Calculated properties

thortveitite-type indium digermanate by DFT-r2SCAN -> theoretical least direct gap 2.75 eV; vs lab value: band gap 4.43 eV
GeS (R-3m) by SCAN -> theoretical smallest direct gap 0.628 eV; vs lab value: GeS (Pnma): smallest direct gap 1.7 eV (single crystal, 20 K, photoreflectance)
non-crystalline SiB (atomic ratio Si:B = 50:50, mass density 2.318 g cm⁻³) by r²SCAN+rVV10 (remark: a learned potential made the glass) -> Young's modulus 158 GPa, mean coordination 4.82, mean bond length 2.043 Å, formation energy 0.308 eV/atom, pressure -3.0 GPa
Mg2BiAsP2 (No. 1) by DFT-PBEsol -> transverse speed of sound in a polycrystal 1.831 km/s, elastic Debye temperature 211.6 K
lead zirconate titanate 50/50 (Pb2ZrTiO6) (No. 8) by optB88-vdW -> volume 13.9 Å³/atom
Ba8As5I (No. 82) by r²SCAN+rVV10 -> electrons per atom (filled shells, I 5p) 5.7, band centre from the valence band top (filled shells, I 5p) -4.38 eV
Li2BaPtCl8 (No. 2) by r²SCAN+rVV10 -> electron mass (along c) 0.37 m_e, electron mass (at 18° from the normal to the bc plane) 7.2 m_e, electron mass (at 18° from the normal to the ac plane) 17 m_e
ScMg2Hf (No. 99) by DFT-r2SCAN -> field gradient Vzz (Sc) 0.54 ×10²¹ V/m², field gradient's asymmetry (Sc) 0.00, quadrupole coupling size (Sc) 2.86 MHz, highest NQR line (Sc) 0.613 MHz, field gradient Vzz (Hf) 12.6 ×10²¹ V/m², field gradient's asymmetry (Hf) 0.00
copper(I) chromite (CuCrO2) (No. 194) by DFT-HSE06 -> electronic permittivity 5.61, refractive index 2.37, birefringence 0.272, reflectance below the gap 0.165, electronic polarisability 6.30 Å³ per formula unit
Hf2Ag3B3 (Imm2) by DFT-r2SCAN -> formation energy -0.30 eV/atom
VMnRu (No. 107) by DFT-r2SCAN -> colour CIELAB (L*) 82, colour CIELAB (a*) 1, colour CIELAB (b*) -2, colour CIELAB (C*) 2
K3Be2PaO6 (No. 164) by DFT-r2SCAN -> hole mass (in the ab plane) 2.1 m_e